First-principles data

crystal  space group  case  theory  result  observed
Sn16Pd17Hf17H4  I-4  element: Sn  r²SCAN, harmonic, at constant volume  harmonic heat capacity at 298 K by r2SCAN 1242 J/(mol K)  -
BaAgAs  P63/mmc  -  PET-OMAD-S (machine-learned potential)  entropy at 298.15 K 136.68 J/(mol K)  -
GaB3P4  P-43m  -  GGA-PBEsol  mean linear thermal expansion coefficient at 300 K 3.712 10⁻⁶/K; mean Grüneisen parameter at 300 K 0.731; heat capacity at constant pressure at 300 K 138.40 J/(mol K); entropy at 298.15 K 113.52 J/(mol K)  -
WV2Ru  Fm-3m  -  PET-OMAD-S (machine-learned potential)  lowest optical phonon at the zone centre (negative if imaginary) 208.7 cm⁻¹; mean linear thermal expansion coefficient at 300 K 6.100 10⁻⁶/K; mean Grüneisen parameter at 300 K 1.627; heat capacity at constant pressure at 300 K 92.24 J/(mol K); entropy at 298.15 K 108.44 J/(mol K)  -
O3-NaRhO2  R-3m  -  PET-OMAD-S (machine-learned potential)  lowest optical phonon at the zone centre (negative if imaginary) 172.6 cm⁻¹; mean linear thermal expansion coefficient at 300 K 14.97 10⁻⁶/K; mean Grüneisen parameter at 300 K 1.745; heat capacity at constant pressure at 300 K 80.20 J/(mol K); entropy at 298.15 K 72.32 J/(mol K)  -
FeSi-type ruthenium monosilicide (RuSi)  -  -  GGA-PBEsol  lowest optical phonon at the zone centre (negative if imaginary) 162.3 cm⁻¹; mean linear thermal expansion coefficient at 300 K 5.643 10⁻⁶/K; mean Grüneisen parameter at 300 K 1.417; heat capacity at constant pressure at 300 K 43.22 J/(mol K); entropy at 298.15 K 44.90 J/(mol K)  -
rhombohedral KO3Nb  -  -  PET-OMAD-S (machine-learned potential)  entropy at 298.15 K 107.65 J/(mol K)  -
SnHgCa  P-62m  -  PET-OMAD, quasi-harmonic to first order, at constant pressure, on a structure that the potential relaxed and DFT didn't  heat capacity at constant pressure at 300 K by a learned potential 77.1 J/(mol K)  -
KRhO3  Pm-3m  double counting: following, kelvin: 600  PBEsol+DMFT at 600 K  magnetic ions' share of the states at the poorer edge of the gap by DMFT, taken as 0 if there is no gap or a wide band sets it 0.0 %; electronic heat capacity coefficient by DMFT 29.5 mJ/(mol K²)  -
NbHf2C2N  I4mm  -  GGA-PBEsol  lowest optical phonon at the zone centre (negative if imaginary) 134.8 cm⁻¹; mean linear thermal expansion coefficient at 300 K 5.878 10⁻⁶/K; mean Grüneisen parameter at 300 K 1.828; heat capacity at constant pressure at 300 K 115.74 J/(mol K); entropy at 298.15 K 121.08 J/(mol K)  -
epsilon-cobalt monosilicide (CoSi)  -  -  GGA-PBEsol  lowest optical phonon at the zone centre (negative if imaginary) 202.4 cm⁻¹; mean linear thermal expansion coefficient at 300 K 8.292 10⁻⁶/K; mean Grüneisen parameter at 300 K 1.816; heat capacity at constant pressure at 300 K 42.68 J/(mol K); entropy at 298.15 K 40.20 J/(mol K)  linear thermal expansion coefficient 10.4 10⁻⁶/K (300 K, dilatometry), heat capacity 10.6 cal/(mol K) (293 K), standard entropy 43.1 J/(mol K)
actinium phosphide (AcP)  Fm-3m  -  PBEsol, harmonic, at constant volume  harmonic heat capacity at 298 K by PBEsol 47.6 J/(mol K)  -
ilmenite potassium metaantimonate (KSbO3)  -  -  GGA-PBEsol  lowest optical phonon at the zone centre (negative if imaginary) 130.5 cm⁻¹; mean linear thermal expansion coefficient at 300 K 11.53 10⁻⁶/K; mean Grüneisen parameter at 300 K 1.082; heat capacity at constant pressure at 300 K 98.35 J/(mol K); entropy at 298.15 K 107.80 J/(mol K)  -
GdN  Fm-3m  -  r²SCAN, harmonic, at constant volume  harmonic heat capacity at 298 K by r2SCAN 43.2 J/(mol K)  heat capacity 11.584 cal/(mol K) (293 K)
AgBaSb  P63/mmc  -  GGA-PBEsol  lowest optical phonon at the zone centre (negative if imaginary) 53.93 cm⁻¹; mean linear thermal expansion coefficient at 300 K 14.07 10⁻⁶/K; thermal expansion coefficient across the c axis at 300 K 13.09 10⁻⁶/K; thermal expansion coefficient along the c axis at 300 K 16.04 10⁻⁶/K; mean Grüneisen parameter at 300 K 1.343; heat capacity at constant pressure at 300 K 74.70 J/(mol K)  -
Bi2Na3Cs3  R-3m  -  self-consistent phonons (a learned potential corrected by PBEsol, on DFT's structure as the potential relaxed it when warm)  static frequency of the softest mode that doubles the cell at 300 K by SCPH in a potential corrected to PBEsol 9 cm⁻¹; static frequency of the lowest optical mode at Γ at 300 K by SCPH in a potential corrected to PBEsol 26 cm⁻¹; static frequency of the lowest optical mode at Γ, if it's polar, at 300 K by SCPH in a potential corrected to PBEsol 26 cm⁻¹; lowest static frequency in the superlattice at 300 K by SCPH in a potential corrected to PBEsol 9 cm⁻¹; vibrational entropy at 300 K by SCPH in a potential corrected to PBEsol 458.4 J/(mol K); vibrational free energy at 300 K by SCPH in a potential corrected to PBEsol -100.6 meV per atom  -
ScCdCsSe3  Cmcm  -  r²SCAN+rVV10, harmonic  ratio of the lowest phonon gap's upper edge to its lower (1 if there is no gap) by r2SCAN 1; zero-point energy by r2SCAN 22.9 meV per atom; vibrational entropy at 298 K by r2SCAN 253.8 J/(mol K)  -
D022 TaAl3  I4/mmm  -  PET-OMAD-S (machine-learned potential)  lowest optical phonon at the zone centre (negative if imaginary) 168.0 cm⁻¹; mean linear thermal expansion coefficient at 300 K 14.97 10⁻⁶/K; thermal expansion coefficient across the c axis at 300 K 14.55 10⁻⁶/K; thermal expansion coefficient along the c axis at 300 K 15.82 10⁻⁶/K; mean Grüneisen parameter at 300 K 2.329; heat capacity at constant pressure at 300 K 91.44 J/(mol K)  linear thermal expansion coefficient 11.7 10⁻⁶/K
BiSr2  I4/mmm  -  PET-OMAD-S (machine-learned potential)  entropy at 298.15 K 151.50 J/(mol K)  -
Ni4ZrHfSi4  Cmmm  -  PET-OMAD-S (machine-learned potential)  mean linear thermal expansion coefficient at 300 K 10.24 10⁻⁶/K; mean Grüneisen parameter at 300 K 1.923; heat capacity at constant pressure at 300 K 221.7 J/(mol K); entropy at 298.15 K 257.0 J/(mol K)  -
NiCoSb2  P-3m1  element: Sb  r²SCAN, harmonic  ratio of the lowest phonon gap's upper edge to its lower (1 if there is no gap) by r2SCAN 1; zero-point energy by r2SCAN 29.9 meV per atom; vibrational entropy at 298 K by r2SCAN 134.4 J/(mol K); mean frequency of Sb's vibrations by r2SCAN 136 cm⁻¹; mean force constant of Sb by r2SCAN 147 N/m; root-mean-square displacement of Sb along one axis at 0 K by r2SCAN 0.0338 Å  -
LaGdN6H12  R-3  -  PET-OMat, harmonic (on a structure that the potential relaxed and DFT didn't)  ratio of the lowest phonon gap's upper edge to its lower (1 if there is no gap) by a learned potential 1.11; zero-point energy by a learned potential 192.7 meV per atom; vibrational entropy at 298 K by a learned potential 348 J/(mol K); harmonic heat capacity at 298 K by a learned potential 284 J/(mol K)  -
silver bismuth disulfide (AgBiS2)  R-3m  -  GGA-PBEsol  lowest optical phonon at the zone centre (negative if imaginary) 69.71 cm⁻¹; mean linear thermal expansion coefficient at 300 K 19.20 10⁻⁶/K; mean Grüneisen parameter at 300 K 2.307; heat capacity at constant pressure at 300 K 99.88 J/(mol K); entropy at 298.15 K 168.48 J/(mol K)  AgBiS2 (phase not stated): standard entropy 166.3 J/(mol K) (298 K, EMF)
zinc-blende BeSe  F-43m  -  GGA-PBEsol  mean linear thermal expansion coefficient at 300 K 6.744 10⁻⁶/K; mean Grüneisen parameter at 300 K 0.834; heat capacity at constant pressure at 300 K 39.54 J/(mol K); entropy at 298.15 K 43.32 J/(mol K)  -
Cs2HgCl4  Ama2  -  PET-MAD, harmonic, at constant volume, on a structure that the potential relaxed and DFT didn't  harmonic heat capacity at 298 K by a learned potential 170.1 J/(mol K)  -
HgNaKTe2  I-4m2  element: K  r²SCAN, harmonic  ratio of the lowest phonon gap's upper edge to its lower (1 if there is no gap) by r2SCAN 1.79; zero-point energy by r2SCAN 17.0 meV per atom; vibrational entropy at 298 K by r2SCAN 252.5 J/(mol K); mean frequency of K's vibrations by r2SCAN 64 cm⁻¹; mean force constant of K by r2SCAN 10 N/m  -
Ti2Cu  I4/mmm  -  PET-MAD, by thermodynamic integration  melting point by a universal potential 1341 K; heat of fusion by a universal potential 49.8 kJ/mol; change of volume on melting by a universal potential 1.7 %  melting point 1278 K (MoSi2 type, incongruent, peritectic)
zinc-blende indium(III) antimonide (InSb)  F-43m  -  GGA-PBEsol  mean linear thermal expansion coefficient at 300 K 5.254 10⁻⁶/K; mean Grüneisen parameter at 300 K 0.582; heat capacity at constant pressure at 300 K 48.50 J/(mol K); entropy at 298.15 K 88.80 J/(mol K)  linear thermal expansion coefficient 4.9 10⁻⁶/K (zincblende, 300 K), Grüneisen parameter 0.56 (high-temperature value, thermal expansion), heat capacity 11.82 cal/(mol K) (298 K), standard entropy 86.2 J/(mol K) (zincblende, 298 K)
WSTe  F-43m  -  PET-OMAD-S (machine-learned potential)  lowest optical phonon at the zone centre (negative if imaginary) 74.73 cm⁻¹; mean linear thermal expansion coefficient at 300 K 6.472 10⁻⁶/K; mean Grüneisen parameter at 300 K 0.747; heat capacity at constant pressure at 300 K 68.97 J/(mol K); entropy at 298.15 K 99.27 J/(mol K)  -
Heusler Pd2LiSi  -  -  PBEsol, harmonic  ratio of the lowest phonon gap's upper edge to its lower (1 if there is no gap) by PBEsol 1.51; zero-point energy by PBEsol 43.1 meV per atom; vibrational entropy at 298 K by PBEsol 114.8 J/(mol K)  -
Hf4CN3  Pm-3m  -  GGA-PBEsol  mean linear thermal expansion coefficient at 300 K 5.822 10⁻⁶/K; mean Grüneisen parameter at 300 K 1.766; heat capacity at constant pressure at 300 K 157.52 J/(mol K); entropy at 298.15 K 167.68 J/(mol K)  -
Zn2NH2F3  Cm  -  r²SCAN+rVV10, harmonic, at constant volume  harmonic heat capacity at 298 K by r2SCAN 137.6 J/(mol K)  -